Computed values

- strontium hexafluorozirconate (R-3m): r2SCAN meta-GGA mean atomic volume 14.2 A^3/atom
- ordered Zr0.25Hf0.75O2 (Pmmm): DFT (PBEsol) mean atomic volume 12.4 A^3/atom
- strontium bismuth telluride Sr2BiTe2 (Pmn21): r²SCAN+rVV10 mean atomic volume 36.8 A^3/atom
- B2 N1 P1 (P-4m2), biaxially strained by -0.5% in the (001) plane: r2SCAN meta-GGA mean atomic volume 8.5 A^3/atom
- Ga3P2Sb (P3m1): DFT (PBEsol) mean atomic volume 22.8 A^3/atom
- C2 Si1 Ti1 (R3m): WC mean atomic volume 11.6 A^3/atom
- dicalcium nitride (R-3m), biaxially strained by -1.5% in the (0001) plane: DFT (PBEsol) mean atomic volume 22.6 A^3/atom; vs measured: unstrained Ca2N (R-3m): volume 24.02 Å³/atom (298 K, diffraction)
- rock-salt NaCl (Fm-3m), +1.5% biaxial strain in the (001) plane: DFT-LDA mean atomic volume 21.1 A^3/atom; vs measured: unstrained NaCl (Fm-3m): volume 22.43 Å³/atom (diffraction)